DFT results

zirconium tantalum nitride ZrTa2N4 (No. 12) / DFT (r2SCAN) / width of the hyperbolic energy window: 0.10 eV / C*ab: 25 / lightness index L*: 68 / a* (+ red, − green): 4 / b*: 25 / plasma energy (minimum over polarisation directions): 3.91 eV
calcium yttrium copper selenide CaYCuSe3 (No. 63) / DFT (r2SCAN) / occupation n_4d per Y atom: 1.9 / occupation n_3d per Cu atom: 9.8 / VBM-referenced center of mass of the occupied Cu 3d partial DOS: -2.00 eV / occupation n_4p per Se atom: 5.0 / VBM-referenced center of mass of the occupied Se 4p partial DOS: -2.89 eV
Hf8CN4 (No. 166), W_Hf (3-fold site), 1 in 32 / BEEF-vdW (remark: doubtful: it includes the strain energy of another functional's geometry) / substitutional energy: 1.99 eV
C8H9BrO2 (Pnma) / r2SCAN+rVV10 / occupation n_4p per Br atom: 5.0 / VBM-referenced center of mass of the occupied Br 4p partial DOS: -2.85 eV
monoclinic HfO2, Sn_Hf–O_i / hybrid DFT (HSE06) / total magnetisation (charge state +2): 0 μ_B / total magnetisation (charge state +1): 1 μ_B / total magnetisation (charge state 0): 0 μ_B / total magnetisation (charge state -2): 0 μ_B
scheelite-type BaMoO4 (I41/a) / DFT (r2SCAN) (remark: without LO-TO splitting) / highest-frequency Γ mode without LO–TO splitting: 902 cm-1; vs experiment: highest zone-centre phonon = 892 cm⁻¹ (spontaneous Raman)
ZrOSe (No. 198), (221) surface / r2SCAN+rVV10 / surface formation energy: 1.00 J/m^2
titanium aluminum oxide Ti6Al2O (No. 164), (0001) surface, 13.9 Å film / DFT (PBEsol) / WF: 4.50 eV